* potassium niobium oxide (K2Nb4O11) (R3c): HSE06 calculated band gap 4.05 eV
* Li2PbGeS4 (P4122): HSE06 calculated Eg^dir 0.88 eV
* AlB2N2P (I-4m2), -2.4% biaxial strain in the (001) plane: HSE06@PBE calculated smallest direct gap 2.070 eV
* Cs2TiI6 (Fm-3m): r2SCAN enthalpy of formation -1.33 eV per atom
* In (I4/mmm): PBE V/N 27.5 A^3/atom; vs experimental value: volume 26.02 Å³/atom (diffraction)
* sodium lithium zinc iodide (NaLi3Zn2I8) (P-4): r2SCAN+rVV10 pressure derivative of the average refractive index (dn/dP) 66.03 10⁻³ per GPa, stress-optical constant C_max 45.9 per TPa, maximum M2 (longitudinal acoustic mode) 95.52 10⁻¹⁵ s³/kg, maximum Brillouin figure of merit n⁷p²/(ρv) 570.8 10⁻⁹ m² s/kg
* Ba-Ca-Sn compound BaCaSn (F-43m): r2SCAN V/N 43.1 A^3/atom
* Na2Mg3C9Cl8 (P-3m1): r2SCAN+rVV10 V/N 17.4 A^3/atom
* rubidium lutetium gold oxide (Rb2Lu3AuO6) (R-3m): DD-r2SCANH with spin-orbit coupling calculated band gap 4.29 eV
* cesium copper fluoride (CsCu2F7) (P2/c): r2SCAN theoretical density 4.61 g/cc, energy above the lowest-energy combination of other phases 4 meV atom⁻¹, cohesive energy 3.44 eV per atom
* LiGeB (F-43m): r2SCAN enthalpy of formation -0.08 eV per atom
* V2PAsS6 (Cm), sheet, 1 layer: PBE+D3(BJ) energy of cleavage 0.39 J m-2
* silver lead oxide (Ag2PbO2) (C2/c): r2SCAN theoretical density 8.54 g/cc, energy above the lowest-energy combination of other phases -11 meV atom⁻¹, cohesive energy 3.48 eV per atom
* beta-Si3N4 (P63/m): PBE low-frequency dielectric constant 8.2; vs experimental value: static permittivity 7.9 (β, ceramic, 298 K)
* Be (P63/mmc): r2SCAN+D4 DOS within ~0.2 eV of EF 0.056 states/eV per atom
* TaNbMo2 (Fm-3m): MACE-MPA-0 (machine-learned potential) GH 75.19 GPa, E_VRH 205.9 GPa, c11 468.9 GPa, c12 159.6 GPa, c44 44.27 GPa, Poisson's ratio (Hill) 0.369
* InB2N2P (I-4m2): MACE-MPA-0 (machine-learned potential) (remark: doubtful: it relaxed to a cell whose proportions differ from the given one's by over 8%) GH 58.24 GPa, E_VRH 156.2 GPa, c11 290.4 GPa, c12 42.50 GPa, c13 152.8 GPa, c33 193.1 GPa
* Cs-Ca-Bi compound CsCaBi (P6_3/mmc): r2SCAN+rVV10 theoretical density 4.55 g/cc, energy above the lowest-energy combination of other phases 228 meV atom⁻¹, cohesive energy 2.54 eV per atom
* InRhSe2Cl2 (P21/m): HSE06 calculated Eg^dir 2.14 eV
* hexagonal Na3P (P6_3/mmc), +2% biaxial strain in the (0001) plane, other dimensions held: PET-MAD-S 1.6 (machine-learned potential) (remark: without LO-TO splitting) highest Γ-point phonon frequency 230 1/cm
* Na-Ag-Sn compound Na2Ag2Sn (R-3m), wavelength: 633, thickness: 10: PBEsol CIE 1976 colour parameter b* -10, C*ab 17, total solar absorptance of a smooth, flat surface 38 %, visible light transmission (VLT) at 10 nm film thickness 38 %, spectral width of the hyperbolic region 0.00 eV, difference in reflectivity between polarization directions at a wavelength of 633 nm 22 points
* Co-Ni-Al compound CoNiAl2 (Fm-3m): r2SCAN highest magnetic moment on any atom 1.07 μB, μ0M 0.30 T, magnitude of the spin polarisation of the Fermi-level density of states 43 %, E(lowest non-FM order) − E(FM) 43 meV per magnetic atom
* RbInBr2 (Pnma): G0W0 with the Bethe-Salpeter equation (from r2SCAN) (remark: estimated for the indirect exciton, with the direct one at 4.33 eV) calculated optical bandgap at the G0W0/BSE level 4.02 eV
* lithium strontium lanthanum selenide (LiSrLaSe3) (Imm2): r2SCAN+rVV10 magnetic moment per atom 0.00 μ_B/atom
* Sc-Zn-Ga compound Sc2ZnGa (Cmcm): r2SCAN theoretical density 5.00 g/cc, energy above the lowest-energy combination of other phases 68 meV atom⁻¹, cohesive energy 3.58 eV per atom, total density of states (TDOS) at EF 0.67 per eV per atom
* fluorite-type CoSi2, at 8 GPa: r2SCAN resistivity ρ at 300 K 7.9 uOhm cm; vs experimental value: CoSi2 (Fm-3m) at ambient pressure: resistivity 15 μΩ cm (single crystal, 298 K, high residual resistivity from defects)
* Ca2CoOsO6 double perovskite: HSE06 HSE06 band gap 0.94 eV
* lithium nickel oxide (LiNiO2) (P2_1/c): r2SCAN+U enthalpy of formation -1.49 eV per atom; vs experimental value: LiNiO2 (R-3m): formation enthalpy -593.2 kJ/mol (powder, 298 K, high-temperature oxide melt drop solution calorimetry)
* FeVO4 (I41md), transition: Néel: PBE+U linear response, mean field Néel temperature in the mean-field approximation (linear response) 281 K
* potassium barium phosphide (K5Ba2P3) (P6_3/mmc): r2SCAN+rVV10 magnetic moment per atom 0.00 μ_B/atom
* NbMnBe (Imma): r2SCAN theoretical density 6.69 g/cc, energy above the lowest-energy combination of other phases 2 meV atom⁻¹, cohesive energy 4.62 eV per atom, total density of states (TDOS) at EF 0.45 per eV per atom
* hafnium zirconium nitride (Hf4Zr4N) (P-3m1): r2SCAN theoretical density 9.83 g/cc, energy above the lowest-energy combination of other phases 52 meV atom⁻¹, cohesive energy 6.32 eV per atom, total density of states (TDOS) at EF 0.73 per eV per atom